{"formula": "TiTaN2", "sg": "P-3m1", "xc": "DFT (r2SCAN)", "remark": "without LO-TO splitting", "ω_max(Γ) [cm^-1]": 517}
{"formula": "BaSbO3", "sg": "Fm-3m, cubic", "xc": "DFT (r2SCAN)", "remark": "without LO-TO splitting", "ω_max(Γ) [cm^-1]": 611, "expt.": "highest zone-centre phonon 672 cm⁻¹ (breathing-distorted cubic perovskite, powder, Raman scattering)"}
{"formula": "KAs4O6I", "sg": "P6/mmm", "xc": "DFT-PBEsol", "remark": "without LO-TO splitting", "ω_max(Γ) [cm^-1]": 769}
{"formula": "yttrium tantalum sulfide YTaS4", "sg": "P2/c, monoclinic", "xc": "DFT-PBEsol", "remark": "without LO-TO splitting", "ω_max(Γ) [cm^-1]": 427}
{"formula": "cesium niobium technetium oxide Cs2Nb3TcO12", "sg": "R3m, rhombohedral", "xc": "DFT (r2SCAN)", "remark": "without LO-TO splitting", "ω_max(Γ) [cm^-1]": 925}
{"formula": "Si2GeSn", "sg": "Pmm2", "xc": "DFT-PBEsol", "remark": "without LO-TO splitting", "ω_max(Γ) [cm^-1]": 447}
{"formula": "ordered TaAs0.5P0.5", "sg": "P-6m2, hexagonal", "xc": "DFT-PBEsol", "remark": "without LO-TO splitting", "ω_max(Γ) [cm^-1]": 380}
{"formula": "ordered Sc0.5Al0.5N", "sg": "R-3m, rhombohedral", "xc": "DFT-PBEsol", "remark": "without LO-TO splitting", "ω_max(Γ) [cm^-1]": 682}